Within r2SCAN+D4, Nb5Sb9Se20 (space group P1, No. 1) (remark: the magnetic order is undecided) is found to have a largest local moment of 0.91 Bohr magnetons, a Js of 0.03 T, a spin polarization ratio at the Fermi energy (absolute value) of 60 % and an energy advantage of parallel spin alignment over the best alternative arrangement of 0.0 meV per magnetic atom.

NiMnSiO4 (space group Pnma, No. 62) was studied in HSE06, where its largest local moment equals 4.24 Bohr magnetons, its Js equals 0.00 T and its energy advantage of parallel spin alignment over the best alternative arrangement equals -20 meV per magnetic atom.

Zn4Fe4Rh3RuO16 (space group C2/m, No. 12) was studied in HSE06, where its largest local moment equals 4.05 Bohr magnetons, its Js equals 0.04 T and its energy advantage of parallel spin alignment over the best alternative arrangement equals -3 meV per magnetic atom.

Cd3IrO6 (space group R-3, No. 148) was studied in HSE06, where its largest local moment equals 1.26 Bohr magnetons, its Js equals 0.00 T and its energy advantage of parallel spin alignment over the best alternative arrangement equals -36 meV per magnetic atom.

Within r2SCAN, Ag3NiPd6Se8 (space group P1, No. 1) (remark: the magnetic order is undecided) is found to have a largest local moment of 1.14 Bohr magnetons, a Js of 0.05 T, a spin polarization ratio at the Fermi energy (absolute value) of 51 % and an energy advantage of parallel spin alignment over the best alternative arrangement of 1 meV per magnetic atom.

cubic Laves phase YCo2 was studied in r2SCAN, where its largest local moment equals 1.47 Bohr magnetons, its Js equals 0.50 T, its spin polarization ratio at the Fermi energy (absolute value) equals 75 % and its energy advantage of parallel spin alignment over the best alternative arrangement equals 35 meV per magnetic atom. Experiment gives YCo2 (amorphous) a saturation moment per atom of 1.07 μB (per Co atom, extrapolated to 0 K).

Within r2SCAN, Rb3KLi2Fe2F12 (space group P4/nmm, No. 129) is found to have a largest local moment of 4.03 Bohr magnetons, a Js of 0.00 T and an energy advantage of parallel spin alignment over the best alternative arrangement of -2 meV per magnetic atom.

Within r2SCAN+rVV10, PtVO4 (space group I4_1md, No. 109) is found to have a largest local moment of 0.83 Bohr magnetons, a Js of 0.00 T and an energy advantage of parallel spin alignment over the best alternative arrangement of -7 meV per magnetic atom.

Within r2SCAN, NaNi2SnTe2 (space group P6_3/mmc, No. 194) (remark: the magnetic order is undecided) is found to have a largest local moment of 0.66 Bohr magnetons, a Js of 0.00 T, a spin polarization ratio at the Fermi energy (absolute value) of 0.00 % and an energy advantage of parallel spin alignment over the best alternative arrangement of -0.3 meV per magnetic atom.

CuAu-type NiPt was studied in r2SCAN, where its largest local moment equals 0.97 Bohr magnetons, its Js equals 0.57 T, its spin polarization ratio at the Fermi energy (absolute value) equals 61 % and its energy advantage of parallel spin alignment over the best alternative arrangement equals 37 meV per magnetic atom. In experiments on Ni0.5Pt0.5 (alloy, Fm-3m), the ordered moment is 0.28 μB (for Ni, magnetic diffuse neutron scattering) and the saturation moment per atom is 0.22 μB (average moment per atom).

GdY2Sc2ZrO8(O2)2 (space group Cm, No. 8) was studied in r2SCAN (remark: the magnetic order is undecided), where its largest local moment equals 6.84 Bohr magnetons, its Js equals 0.43 T and its energy advantage of parallel spin alignment over the best alternative arrangement equals -4 meV per magnetic atom.

fct CoPt was studied in r2SCAN, where its largest local moment equals 2.20 Bohr magnetons, its Js equals 1.07 T, its spin polarization ratio at the Fermi energy (absolute value) equals 59 % and its energy advantage of parallel spin alignment over the best alternative arrangement equals 25 meV per magnetic atom. As measured, it has an ordered moment of 1.7 μB (for Co, on a powder) and a net moment of 1.2 μB/atom.

K2MgNbTe4 (space group I-42m, No. 121) was studied in r2SCAN, where its largest local moment equals 0.77 Bohr magnetons, its Js equals 0.04 T, its spin polarization ratio at the Fermi energy (absolute value) equals 100 % and its energy advantage of parallel spin alignment over the best alternative arrangement equals 7.6 meV per magnetic atom.

iron digermanide (FeGe2) (space group I4/mcm, No. 140) was studied in r2SCAN, where its largest local moment equals 2.08 Bohr magnetons, its Js equals 0.00 T, its spin polarization ratio at the Fermi energy (absolute value) equals 0.00 % and its energy advantage of parallel spin alignment over the best alternative arrangement equals -68 meV per magnetic atom. As measured, it has an ordered moment of 1 μB (for Fe, 4.2 K, approximate).

MgZr3N (space group P3m1, No. 156) was studied in r2SCAN (remark: the magnetic order is undecided), where its largest local moment equals 0.11 Bohr magnetons, its Js equals 0.02 T, its spin polarization ratio at the Fermi energy (absolute value) equals 19 % and its energy advantage of parallel spin alignment over the best alternative arrangement equals 0.0 meV per magnetic atom.

Within r2SCAN+rVV10, CuFeSe2 (space group P1) is found to have a largest local moment of 3.41 Bohr magnetons, a Js of 0.00 T and an energy advantage of parallel spin alignment over the best alternative arrangement of -304 meV per magnetic atom.

FeTiSbO6 (space group P4_2nm, No. 102) was studied in r2SCAN+U, where its largest local moment equals 4.04 Bohr magnetons, its Js equals 0.00 T and its energy advantage of parallel spin alignment over the best alternative arrangement equals -10 meV per magnetic atom.

Within r2SCAN, ScMnNi (space group Imma) is found to have a largest local moment of 3.29 Bohr magnetons, a Js of 0.78 T, a spin polarization ratio at the Fermi energy (absolute value) of 38 % and an energy advantage of parallel spin alignment over the best alternative arrangement of 37 meV per magnetic atom.

Sc6Mn3Ni6Ir2Ga (space group P-3m1, No. 164) was studied in r2SCAN (remark: the magnetic order is undecided), where its largest local moment equals 3.12 Bohr magnetons, its Js equals 0.00 T, its spin polarization ratio at the Fermi energy (absolute value) equals 0.00 % and its energy advantage of parallel spin alignment over the best alternative arrangement equals -175 meV per magnetic atom.

FeTi(BO3)2 (space group R-3, No. 148) was studied in r2SCAN+U, where its largest local moment equals 3.51 Bohr magnetons, its Js equals 0.00 T and its energy advantage of parallel spin alignment over the best alternative arrangement equals -1 meV per magnetic atom.

Within r2SCAN, Ti4In3B2 (space group Pm) is found to have a largest local moment of 1.04 Bohr magnetons, a Js of 0.00 T and a spin polarization ratio at the Fermi energy (absolute value) of 0.00 %.

CoPd2 (space group Immm) was studied in r2SCAN, where its largest local moment equals 2.28 Bohr magnetons, its Js equals 0.77 T, its spin polarization ratio at the Fermi energy (absolute value) equals 59 % and its energy advantage of parallel spin alignment over the best alternative arrangement equals 114 meV per magnetic atom.

Within r2SCAN, Ba6Cu2Nb5O21 (space group P2/m, No. 10) is found to have a largest local moment of 0.61 Bohr magnetons, a Js of 0.00 T and an energy advantage of parallel spin alignment over the best alternative arrangement of -50.2 meV per magnetic atom.

Ba6Ga2O (space group P2_1/c, No. 14) was studied in HSE06 (remark: the magnetic order is undecided), where its largest local moment equals 0.20 Bohr magnetons and its Js equals 0.06 T.